DFT results

Mo2W5Ta [Pbam] / r2SCAN meta-GGA / hyperbolic spectral bandwidth Δ(ħω): 0.00 eV / avg. Im ε_inter for λ from 800 to 2500 nm: 27
C7H8N4Te [P2_1], at 3 GPa / rVV10 / m_e*: 2.83 m_0
Pd6NiMn [P4/mmm] / r2SCAN meta-GGA / net magnetization: 0.90 μB/atom
Ba3GeO [Imma] / r2SCAN+rVV10 shifted to the HSE06 gap / calculated offset of the absorption onset above the band gap: 0.11 eV / direct absorption edge (α = 10 μm⁻¹): 1.10 eV / absorption coefficient at 589 nm from direct transitions: 47 per μm / ideal solar cell efficiency η (thickness L = 0.5 μm, direct absorption): 5.6 %
YSbS [P4/nmm] / r2SCAN meta-GGA / EFG tensor eigenvalue V_zz for Y: -2.91 ×10²¹ V/m² / Y quadrupolar asymmetry parameter η_Q: 0.00 / EFG tensor eigenvalue V_zz for Sb: -36.3 ×10²¹ V/m² / Sb quadrupolar asymmetry parameter η_Q: 0.00 / magnitude of the Sb quadrupole coupling constant: 476 MHz / highest zero-field quadrupole resonance frequency of the Sb nuclei: 143 MHz
Cu2SrBSe4 [I-42m] / r2SCAN meta-GGA / B–Se nearest-neighbor distance: 2.06 Å / Cu–Se nearest-neighbor distance: 2.48 Å / Sr–Se nearest-neighbor distance: 3.08 Å
OsScBiO6 [P-31c] / r2SCAN meta-GGA / average QTAIM charge of Bi: 2.12 e / average QTAIM charge of Sc: 2.11 e / average QTAIM charge of Os: 2.52 e / average QTAIM charge of O: -1.12 e
PdPt3Cu2 [P-3m1] / r2SCAN meta-GGA / modulus of the Pd atomic spin moment with SO coupling: 0.30 μB / net spin moment with SOC: 0.47 μB per formula unit
KGe2Cl5 [I4/mcm] / r2SCAN+rVV10 / Ge–Cl nearest-neighbor distance: 2.33 Å / K–Cl nearest-neighbor distance: 3.32 Å
CuRh6Fe5 [Cmmm] / r2SCAN meta-GGA / number of 3d electrons per iron atom in filled states: 6.4 / band center ε_3d − E_F of occupied Fe states: -4.00 eV / number of 4d electrons per rhodium atom in filled states: 8.4 / band center ε_4d − E_F of occupied Rh states: -3.04 eV / number of 3d electrons per copper atom in filled states: 9.7 / band center ε_3d − E_F of occupied Cu states: -2.45 eV
Sn5SSe4 [I4/mmm], (100) surface, 8.4 Å film / HISS / calculated band-gap energy: 1.37 eV
MgZrPdCu [F-43m] / r2SCAN meta-GGA / intensity reflection coefficient at 450 nm: 42 % / intensity reflection coefficient at 550 nm: 43 % / intensity reflection coefficient at 633 nm: 46 % / intensity reflection coefficient at 650 nm: 46 %
PtTa2Se2S4 [C2/m] / r2SCAN+rVV10 / band center ε_3p − E_F of occupied S states: -3.73 eV
Cu3K3P2 [R-3m] / r2SCAN+D4 / volume per atom: 22.7 Å^3/atom [measured: volume = 23.53 Å³/atom (diffraction)]
Be4Pd5Se [I4/mmm] / DFT (PBEsol) / volume per atom: 12.6 Å^3/atom
L10 AuCu, neutral V_{Cu} / r2SCAN meta-GGA / total magnetic moment difference (cell with one vacancy minus perfect cell): 0.00 μB
Ni3Si2 [Pnma], interstitial C / r2SCAN meta-GGA / interstitial carbon binding energy: -2.71 eV / volume change on inserting one C atom: 4.8 Å³ / change in total magnetization of the cell upon insertion of one C atom: 0.00 μB
Ga2In2Pd7 [P-1] / r2SCAN meta-GGA / plasma frequency: 4.75 eV / root-mean-square Fermi velocity: 6.29 ×10⁵ m/s / ρ·λ: 14.6 ×10⁻¹⁶ Ω m² / smallest intraband plasma frequency: 4.04 eV / plasma frequency along the direction where it is highest: 5.31 eV / ρ_0λ along the best axis: 12.2 ×10⁻¹⁶ Ω m²
Al4Ni15V [P4/mmm] / r2SCAN meta-GGA / ρ: 7.90 g/cm^3 / E_hull (compound itself excluded from the hull): 0 meV per atom / cohesive energy E_c: 4.84 eV atom⁻¹ / N(E_F): 0.49 per eV per atom
AlInMnF6 [P312] / r2SCAN+U / volume per atom: 16.0 Å^3/atom
Be2CaP2 (10-11) surface [P-3m1], 8.7 Å film / DFT-LDA / CBM depth below vacuum: 3.09 eV
NiLiCl4 [P-1] / r2SCAN+U+rVV10 / hole DOS mass m_dh: 3.5 m_0 / effective valence band density of states (300 K): 1.7e+20 per cm³ / splitting between the top valence band and the next same-spin band: 0.06 eV
GeSbTe3 [R3m] / r2SCAN meta-GGA / room-temperature resistivity: 53.0 micro-ohm cm
Ir6NbTa [P-6m2], 1 + 1 superlattice / r2SCAN meta-GGA / D(E) averaged from about 0.4 eV below to about 0.4 eV above E_F: 0.371 states/eV per atom
GaSr2GeP [P2_1/m] / r2SCAN meta-GGA / ρ: 4.06 g/cm^3 / E_hull (compound itself excluded from the hull): 36 meV per atom / cohesive energy E_c: 3.61 eV atom⁻¹
Zn2MgSc [Fm-3m] / r2SCAN meta-GGA / plasma frequency: 5.7 eV / Fermi-surface rms of the electron group velocity: 0.82 ×10⁶ m/s / logarithmic moment ω_ln of the Eliashberg function: 16 meV / λ-weighted rms phonon frequency √⟨ω²⟩: 20 meV / λ⟨(ħω)²⟩: 100 meV² / phonon energy ħω where cumulative λ(ω) reaches λ/2: 15 meV
Y2CaO4 [Cmcm], Cl_{O}, site 8f at 0 0.27 0.61, in the growth that favours it most / r2SCAN with HSE06 band edges (remark: further charges may be stable) / formation energy (E_F = E_g/2): -0.57 eV
IrFe3 [P4/mmm] / r2SCAN meta-GGA / elastic stiffness constant C12: 115.0 GPa / elastic stiffness constant C13: 164.8 GPa / elastic stiffness constant C33: 333.4 GPa / elastic stiffness constant C44: 137.6 GPa / maximum spin magnetic moment on a single atom: 3.029 μB / Poisson's ratio (Voigt–Reuss–Hill average): 0.294
NaInCr4S8 [F-43m] / r2SCAN meta-GGA / m_e*: 0.30 m_0
HfBa6O8 (410) surface [Fm-3m] / r2SCAN meta-GGA / surface energy γ: 0.58 J/m2
Fe2PaB6 [Immm] / r2SCAN meta-GGA / site-resolved magnetic moment (Pa): -0.12 μB / site-resolved magnetic moment (Fe): 1.48 μB
RbSb2C2O4F5 [P2_12_12_1] / r2SCAN meta-GGA / number of 4p electrons per rubidium atom in filled states: 6.0 / VBM-referenced center of mass of the occupied Rb 4p partial DOS: -8.62 eV / number of 5s electrons per antimony atom in filled states: 1.7 / VBM-referenced center of mass of the occupied Sb 5s partial DOS: -5.72 eV / number of 5p electrons per antimony atom in filled states: 1.2 / VBM-referenced center of mass of the occupied Sb 5p partial DOS: -4.16 eV